Computed values

* Ag5Zn2Sn [I4/mmm]: r2SCAN states at Fermi level with spin-orbit coupling 0.25 per eV per atom
* beta-Y2NCl3: r2SCAN energy of formation -2.47 eV/atom
* AuZn4 [I4/m]: r2SCAN density 10.40 g/cm³, energy above competing phases 41 meV/atom, cohesive energy 1.96 eV/atom, states at Fermi level 0.23 per eV per atom
* Sc4SbSeBr4 [P-3m1]: r2SCAN net moment 0.00 μB/atom
* Gd2Ge2O7 [P1]: r2SCAN effective density of valence states at 300 K 3.8e+20 per cm³, distance to the next valence band of its spin 0.01 eV, distance to the valence top of the other spin 0.04 eV
* C2H2N6O4 [P2_1/c], under 4.5 GPa: r2SCAN+D3(BJ) lattice constant a 8.328 Å, lattice constant b 7.442 Å, lattice constant c 9.307 Å, density 2.244 g/cm³, mean distance to the nearest neighbour 1.219 Å, shortest distance from C to its first shell of neighbours 1.083 Å; vs measured: C2H2N6O4 (P21/c): a = 9.213, b = 7.761, c = 10.18 Å (single crystal, 293 K, single-crystal X-ray diffraction, on the paper's own axes)
* Co5CuO8 [R-3m]: r2SCAN+U (remark: One compound that might be among its lowest competing phases, Cu5Co19O32 (structure by analogy, space group R3m, with 56 atoms in its primitive cell), went uncalculated, so the energy above the hull may be too low) energy above hull 8 meV/atom
* CoLa2N3 [Immm]: r2SCAN net moment 0.35 μB/atom
* GaRhCoTa [F-43m]: r2SCAN sizes of spin moments (with spin-orbit coupling, Co) 1.63 μB, sizes of spin moments (with spin-orbit coupling, Rh) 0.33 μB, net spin moment (with spin-orbit coupling) 1.99 μB per formula unit
* NiLiRb5Si2O8 [C2/c]: r2SCAN+U elastic constant (C11) 56.7 GPa, elastic constant (C12) 17.3 GPa, elastic constant (C13) 40.8 GPa, elastic constant (C22) 62.3 GPa, elastic constant (C23) 25.1 GPa, elastic constant (C33) 73.1 GPa
* Sr8As5Te [I-4]: r2SCAN+rVV10 states at the Fermi level per eV per atom of its element (Sr 4d) 0.20, states at the Fermi level per eV per atom of its element (As 4s) 0.004, states at the Fermi level per eV per atom of its element (As 4p) 1.16, states at the Fermi level per eV per atom of its element (Te 5s) 0.005, states at the Fermi level per eV per atom of its element (Te 5p) 0.17
* Al2Ag3Sc [P6_3/mmc]: r2SCAN absorption of a small sphere in water (400 to 700 nm) 19 μm²/μm³, absorption of a small sphere in water (700 to 1350 nm) 6.1 μm²/μm³